Computed values

| Formula | Space group | Case | measured | Method | Remark | Result |
|---|---|---|---|---|---|---|
| Tl2CaUTe4 | P2/m | - | - | r²SCAN+rVV10 | - | atomic volume 35 A^3/atom |
| Ag$_{4}$As$_{2}$Li$_{2}$S$_{7}$Te | Pm | - | - | r²SCAN | - | formation energy -0.4 eV atom⁻¹ |
| Ba3Fe2TeO9 | P63mc | - | - | HSE | - | calculated direct band gap 3.85 eV; bandgap calculated with spin–orbit coupling (SOC) 3.84 eV |
| AsBGa$_{3}$P$_{3}$ | Amm2 | - | - | HSE | - | calculated band gap 1.5 eV |
| BaMg$_{2}$O$_{3}$ | Immm | - | - | GGA-PBEsol | - | lowest Γ-point phonon frequency excluding acoustic modes (imaginary reported as negative) 103.1 cm⁻¹; direction-averaged optical dielectric constant 3.874; direction-averaged n(0) 1.968 |
| C$_{21}$H$_{14}$BrClN$_{2}$ | P$\bar{1}$ | substitutional Se on the Cl site, in equilibrium with the phases into which the crystal would decompose | - | r²SCAN+rVV10 with HSE06 band edges | - | E$_{form}$ (E$_{F}$ at midgap) 0.09 eV |
| AlB$_{4}$Sb$_{5}$ | Imm2 | - | - | BEEF-vdW | doubtful: the gap is so narrow that the bands may be inverted | hole effective mass m$_{h}$* harmonically averaged over directions 0.217 mₑ |
| W5O11(PO4)2 | P21/c | - | W5O11(PO4)2 (P21): volume = 13.65 Å³/atom (diffraction) | r²SCAN+U | - | atomic volume 14 A^3/atom |
| MgNi$_{4}$Sn$_{2}$Y | R$\bar{3}$m | - | - | r²SCAN | - | λ at the reflectance dip 410 nm; reflectance at the dip 37 % |
| ScZnZr$_{4}$ | P4/mmm | - | - | r²SCAN | - | principal EFG component V$_{zz}$ at the Sc site 0.58 ×10²¹ V/m²; η of the EFG at Sc 0.00; size of the Sc NMR quadrupolar coupling C$_{Q}$ 3.07 MHz; highest zero-field quadrupole resonance frequency of the Sc nuclei 0.657 MHz; principal EFG component V$_{zz}$ at the Zn site -1.31 ×10²¹ V/m²; η of the EFG at Zn 0.00 |
| NiRu$_{2}$Ti | P4/mmm | - | - | HSE | - | calculated band gap 0.0 eV |
| L12 Cu3Al | Pm-3m | dilute Mn solute | - | r²SCAN | it replaces Cu; with a chemical potential of -0.06 eV for the replaced atom | impurity solution energy relative to its pure element 0.14 eV |
| NpRb$_{3}$Se$_{6}$Sr$_{2}$ | C2/m | - | - | r²SCAN+rVV10 | - | elastic modulus c$_{11}$ 59.0 GPa; elastic modulus c$_{12}$ 19.2 GPa; elastic modulus c$_{13}$ 20.3 GPa; elastic modulus c$_{22}$ 58.3 GPa; elastic modulus c$_{23}$ 20.0 GPa; elastic modulus c$_{33}$ 53.7 GPa |
| BCl$_{2}$KO$_{3}$Zn$_{2}$ | R32 | substitutional Li on the Zn site | - | r²SCAN with HSE06 band edges | further charges may be stable | ZPL (e⁻ capture at q = 0) 3.88 eV; reorganisation energy λ for electron capture by a centre of charge 0 1.89 eV; avg. phonon energy (e⁻ capture at q = 0) 52 meV; classical nonradiative multiphonon (NMP) barrier for electron capture in charge state 0 0.53 eV; PL peak position for radiative electron capture by the 0 charge state 1.99 eV; 300 K emission peak width (FWHM) for capture of a CBM electron by the 0 charge state 0.84 eV |
| BrClH$_{2}$Mn$_{2}$O$_{2}$ | P3m1 | - | - | r²SCAN+U+rVV10 | - | m$_{e}$* (∥ ab) 0.41 mₑ; electron effective mass along [001] 0.33 mₑ |
| C$_{12}$H$_{8}$O$_{3}$ | P$\bar{1}$ | - | - | HSE | - | calculated band gap 3.5 eV |